Computed values

r²SCAN predicts that Pb₇Bi₄Te₁₁Se₂ (#2) has a ΔH_f of -0.40 eV atom⁻¹.
r2SCAN+U predicts that Fr2CeCl6 (P-3m1) has a ΔH_f of -2.31 eV atom⁻¹.
HSE predicts that ferroelectric LiTaO3 (R3c) has a ΔH_f of -2.80 eV atom⁻¹. Experimentally, LiTaO3 (R3c) has a formation enthalpy of -1416 kJ/mol (rhombohedral, powder, 298 K, oxide melt solution calorimetry with thermochemical cycle).
mBEEF gives intermetallic Mg₂PdSn₂ (#141) (remark: doubtful: it includes the strain energy of another functional's geometry) a ΔH_f of -0.48 eV atom⁻¹.
r²SCAN predicts that Ta2Ru2SbAs (Pm) has a ΔH_f of -0.47 eV atom⁻¹.
optB86b-vdW predicts that SrO2 (I4/mmm) has a ΔH_f of -2.12 eV atom⁻¹. Experiment gives SrO2 (I4/mmm) a formation enthalpy of -153.6 kcal/mol (298 K).
r²SCAN gives Sr2AgIn4Ga3 (P-4m2) a ΔH_f of -0.41 eV atom⁻¹.
r²SCAN gives Cr2IrB2 (Immm) a ΔH_f of -0.27 eV atom⁻¹.
r²SCAN gives intermetallic ScMg₄Pt₅ (#123) a ΔH_f of -0.99 eV atom⁻¹.
r2SCAN+rVV10 predicts that K₃Bi₃HfSe₈ (potassium bismuth hafnium selenide) (#166) has a ΔH_f of -1.04 eV atom⁻¹.
MACE-MPA-0 (machine-learned potential) gives YSn3 (I4/mmm) a ΔH_f of -0.41 eV atom⁻¹. Experiment gives YSn3 (Pm-3m) a formation enthalpy of -209.2 kJ/mol, or -0.5421 eV/atom (calorimetry).
r²SCAN gives Ga₂Al₃O₈ (gallium aluminum oxide) (#12) a ΔH_f of -2.62 eV atom⁻¹.